Calculated properties

Calculations on rhombohedral CdCl₂ (0001) covered by rutile-type CoF₂ (100) with r²SCAN+rVV10 yield an ideal work of separation of 0.21 J/m², a shortest interfacial contact distance of 2.99 Å and an interface dipole of 0.21 eV. With r²SCAN, we obtain for orthorhombic Sc₅Ni₂In₄ [No. 55] a density of states at the Fermi level of 0.48 per eV per atom. Calculations on 2H-copper(I) gallium oxide (under uniaxial strain of -1% in the [0001] direction) with GGA-PBEsol yield a V/N of 10.9 Å³ per atom. Experimentally, unstrained CuGaO2 (R-3m) has a volume of 11.32 Å³/atom (diffraction). Calculations on orthorhombic FeNi₅ [No. 65] with GGA-PBEsol yield a net magnetization of 0.96 μB per atom. Calculations on tetragonal Ti₃NbMoAl [No. 139] with HSE yield a V/N of 16.4 Å³ per atom. Calculations on perovskite LaNiO₃ [No. 167] (wavelength: 555, thickness: 200) with GGA-PBEsol yield a lowest plasma energy ħω_p over all polarisations of 3.63 eV, a ratio of the second-largest to the largest principal plasma energy of 1, a power reflection coefficient at 555 nm of 35 %, a plasmonic quality factor −ε_1/ε_2 at 555 nm of 0.29, a lightness in CIE L*a*b* colour space of 64 and an a* (CIE 1976 L*a*b*) of 2. With r²SCAN+rVV10, we obtain for rhombohedral SrGe₂P₂ [No. 166] a heat of formation of -0.48 eV/atom. Calculations on cubic Au₃NbTe₄ [No. 215] with HLE17 yield a directionally averaged hole effective mass (harmonic mean) of 0.429 mₑ. Calculations on AlIrO4 [Cmmm] with r²SCAN yield an Ir-site μ_spin magnitude (incl. SOC) of 0.53 Bohr magnetons. With GGA-PBEsol, we obtain for a neutral Ti-on-Ru antisite (Ti_Ru) (next to 4 Al, 1 Nb and 3 Ti) in monoclinic Ti₂NbRu₆Al₃ [No. 12] (simulation box of 24 atoms) a DOS near E_F (about ±0.4 eV) of 0.522 states/eV per atom. Calculations on triclinic Sr₆V₉O₂S₂₂ [No. 2] with r²SCAN yield a heat of formation of -1.64 eV/atom. Calculations on Ti3Ga3Al2 [Pmmm] with r²SCAN yield an elastic tensor component C11 of 210 GPa, an elastic tensor component C12 of 74.4 GPa, an elastic tensor component C13 of 78.8 GPa, an elastic tensor component C22 of 201 GPa, an elastic tensor component C23 of 67.5 GPa and an elastic tensor component C33 of 213 GPa. With r²SCAN + SOC, we obtain for tetragonal FeBeSi [No. 107] a valence-band spin splitting of 23 meV and a CB spin splitting of 4 meV. With r²SCAN, we obtain for triclinic Sr₂La₂MgRu₃O₁₂ [No. 1] a d_NN(Ru–O) of 1.94 Å, a d_NN(Mg–O) of 2.04 Å, a d_NN(La–O) of 2.42 Å and a d_NN(Sr–O) of 2.47 Å. With r²SCAN with HSE06 band edges, we obtain for a Sr substitutional on Y (Sr_Y) in C-type yttrium sesquioxide (position 8a, x/a = 0, y/b = 0, z/c = 0) (remark: further charges may be stable) a spectral width of the emission at T = 300 K (e⁻ capture, initial q = 0) of 0.63 eV. Calculations on monoclinic Ba₃AuAs [No. 12] with r²SCAN+rVV10 yield a total spin magnetization with SOC of 0.09 μB per formula unit. With r²SCAN, we obtain for cubic HfAu₃Al [No. 221] a bare plasma frequency ω_pl of 4.55 eV, an rms electron group velocity at E_F of 5.52 ×10⁵ m/s and a resistivity–mean free path product (ρλ) of 13.7 ×10⁻¹⁶ Ω m². Calculations on an orthorhombic TaWMo₂(0 1 0) slab [No. 71] (11.2 Å thick) with LDA yield a DOS near E_F (about ±0.2 eV) of 0.748 states/eV per atom. With r²SCAN+rVV10, we obtain for monoclinic KCr₂Se₄ [No. 10] a saturation magnetisation μ_0M_s of 0.35 T and a spin polarization at the Fermi level of 65 %. Calculations on tetragonal MoNi₂Al [No. 123] (sheared by +1.5% between the [110] and [001] axes) with PET-OMat-S (machine-learned potential) yield a lowest zone-center optical phonon frequency (negative if imaginary) of 153.8 1/cm. Calculations on a cubic Y₁₂Ni₆Sn(1 0 0) slab [No. 204] (terminated by Ni over 4 Y and Y₄Ni₄Sn) with r²SCAN yield a Δz of surface Ni (positive away from the slab center) of -1.15 Å. Calculations on orthorhombic Ag₂PtBr₅ [No. 63] with r²SCAN+rVV10 yield an average Bader charge of Ag of 0.51 e, an average Bader charge of Pt of 0.53 e and an average Bader charge of Br of -0.31 e. Calculations on tetragonal Zn₅TeSe₄ [No. 119] with r²SCAN yield a B/G of 2.13, a compressional wave velocity of 4.32 km/s, a transverse wave speed c_T of 2.32 km/s, a mean sound speed of 2.59 km/s, a T_Debye of 268 K and a minimum lattice thermal conductivity of 0.60 W/m-K. With r²SCAN, we obtain for an O substitutional on N (O_N) in hexagonal Ca₃N [No. 193] (1 out of 6) a DOS near E_F (about ±0.4 eV) of 0.517 states/eV per atom.